DFT results

tetragonal WMoAgAl$_{5}$ (space group P4/mmm) by r2SCAN meta-GGA (remark: doubtful) -> D(E) averaged from about 0.2 eV below to about 0.2 eV above E$_{F}$ 0.123 states/eV per atom
triclinic Cu$_{2}$B$_{2}$O$_{5}$ (space group P$\bar{1}$) by r2SCAN meta-GGA -> formation energy from the elements -1.7 eV per atom
orthorhombic NbC (space group Cmcm), on the lattice of NbB by DFT (PBE) -> D(E) averaged from about 0.2 eV below to about 0.2 eV above E$_{F}$ 0.563 states/eV per atom, Fermi-surface average of v$_{F}$ 5.629 10⁵ m/s
TlCl3 (space group Pnnm) by r2SCAN+rVV10 -> D$_{calc}$ 4.91 g cm⁻³, energy relative to competing phases 25 meV atom⁻¹, cohesive energy 2.49 eV per atom; vs expt.: TlCl3 (C2/m): density 4.7 g/cm³ (298 K), cohesive energy 2.23 eV per atom (heats of formation)
monoclinic TlCu$_{3}$Ga$_{4}$O$_{12}$ (space group C2/m) by r2SCAN meta-GGA -> magnetization M 0.0 Bohr magnetons per atom
SiO2 (space group Cc), +1% uniaxial strain along [010] by non-SCC DFTB (tight binding) -> total energy per atom referenced to zero strain 0.161 meV atom⁻¹, σ (uniaxial, tension positive) 0.381 GPa
tetragonal AgTlI$_{2}$ (space group I4/mcm) by HSE06 hybrid DFT -> calculated lowest direct band-gap energy E$_{dir}$ 2.193 eV
tetragonal BaGa$_{2}$Se$_{4}$ (space group I422) by r2SCAN meta-GGA -> electronic dielectric permittivity ε$_{el}$ (r2SCAN meta-GGA) 5.57
cubic KTaS$_{3}$ (space group Pm$\bar{3}$m) by r2SCAN+rVV10 -> mean atomic volume 23 Å^3/atom
rhombohedral KCrO$_{2}$ (space group R$\bar{3}$m) by r2SCAN+rVV10 -> D$_{calc}$ 4.33 g cm⁻³, energy relative to competing phases -70 meV atom⁻¹, cohesive energy 4.80 eV per atom
orthorhombic LiCaAl (space group Imma) by PBEsol with the coupling to phonons -> electronic specific heat coefficient γ 4.86 mJ/(mol K²)
trigonal Rb$_{2}$SnSb$_{2}$Se$_{6}$ (space group P$\bar{3}$) by r2SCAN+rVV10 -> magnetization M 0.0 Bohr magnetons per atom
cubic NbWMoNi (space group F$\bar{4}$3m) by DFT (PBEsol) -> lowest optical phonon frequency at Γ (imaginary shown as negative) 130.6 cm-1
rhombohedral PdAlO$_{2}$ (space group R$\bar{3}$m) by r2SCAN meta-GGA -> room-temperature resistivity 4 micro-ohm cm
orthorhombic SrIn$_{2}$O$_{4}$ (space group Pnma) by r2SCAN, averaged at 300 K -> ⟨m$_{h}$*⟩ 4.23 m0
rhombohedral Ca$_{2}$In$_{2}$Te$_{3}$ (space group R$\bar{3}$m) by r2SCAN meta-GGA -> D$_{calc}$ 5.04 g cm⁻³, energy relative to competing phases 42 meV atom⁻¹, cohesive energy 3.45 eV per atom
tetragonal ordered MnGa$_{0.6}$Al$_{0.4}$ (space group P4/mmm), double counting: fixed, kelvin: 600 by PBEsol+DMFT at 600 K with a fixed double counting -> proportion of states on the magnetic ions at the poorer edge of the DMFT band gap, defined as 0 if the gap is absent or set by a broad band 0.0 %
FeB-type TiSi (space group Pnma) by DFT (PBEsol) -> D(E) averaged from about 0.4 eV below to about 0.4 eV above E$_{F}$ 0.401 states/eV per atom
tetragonal ZnInAlTe$_{4}$ (space group I$\bar{4}$) by HSE06 hybrid DFT -> calculated E$_{g}$^dir 1.76 eV, D$_{calc}$ 5.22 g cm⁻³
orthorhombic Li$_{4}$CuZnO$_{4}$ (space group Pmm2) by r2SCAN meta-GGA -> formation energy from the elements -1.7 eV per atom
CsCl-type MgPd by DFT (PBEsol) (remark: without LO-TO splitting) -> highest phonon wavenumber at q = 0 (without LO–TO splitting) 250 cm-1
orthorhombic TlGaO$_{2}$ (space group Ima2) by r2SCAN meta-GGA -> D$_{calc}$ 8.09 g cm⁻³, energy relative to competing phases -17 meV atom⁻¹, cohesive energy 4.22 eV per atom
orthorhombic TaCoSi (space group Pnma) by r2SCAN meta-GGA -> D$_{calc}$ 11.38 g cm⁻³, energy relative to competing phases -119 meV atom⁻¹, cohesive energy 6.46 eV per atom, density of states at the Fermi level 0.22 per eV per atom
triclinic NaLi$_{3}$Zn$_{2}$Cl$_{8}$ (space group P1) by r2SCAN+rVV10 -> bulk elastic modulus 15 GPa
tetragonal Li$_{2}$CN$_{2}$ (space group I4/mmm), at 9 GPa by GW (G0W0@PBE) -> calculated electronic band gap 6.0 eV
TiSnS2 (space group R-3m) by r2SCAN meta-GGA -> mean atomic volume 21 Å^3/atom
hcp Mg, at 4 GPa by r2SCAN meta-GGA -> D(E) averaged from about 0.2 eV below to about 0.2 eV above E$_{F}$ 0.346 states/eV per atom, Fermi-surface average of v$_{F}$ 9.883 10⁵ m/s, direction-averaged Drude plasma frequency 7.298 eV, bare in-plane plasma frequency ω$_{p}$,ab 7.146 eV, unscreened plasma frequency along c 7.593 eV, direction-averaged ρλ 10.41 10⁻¹⁶ Ω m²
Th2Re3Tc (space group P63/mmc) by DFT (PBEsol) -> electron-phonon-coupling-weighted log-average phonon energy 10.6 meV, clean-limit London penetration depth 67 nm, ξ$_{0}$ (clean limit) 149 nm, spread of SC gap Δ(k) over the FS 41 %, product λ⟨ω²⟩ of EPC constant and mean square phonon frequency 108 meV²
cubic Li$_{2}$CuSb (space group F$\bar{4}$3m) by DFT (PBEsol) -> VRH Poisson's ratio 0.229, polycrystalline longitudinal sound velocity 4.529 km/s, v$_{t}$ (polycrystal) 2.687 km/s, Debye temperature (elastic) 357.4 K
tetragonal ordered Cd$_{0.5}$Zn$_{0.5}$Se (space group P$\bar{4}$m2) by WC -> hole effective mass (harmonic mean over directions) 0.160 m0
HfF4 (space group Pnma) by DFT (PBE) -> D$_{calc}$ 6.49 g cm⁻³, energy relative to competing phases 28 meV atom⁻¹, cohesive energy 5.90 eV per atom; vs expt.: HfF4 (C2/c): density 7.1 g/cm³, cohesive energy 5.97 eV per atom (heats of formation)
rutile OsO$_{2}$, at 5 GPa by DFT (PBE) -> mean atomic volume 11 Å^3/atom; vs expt.: OsO2 (P42/mnm) at ambient pressure: volume 10.75 Å³/atom (diffraction)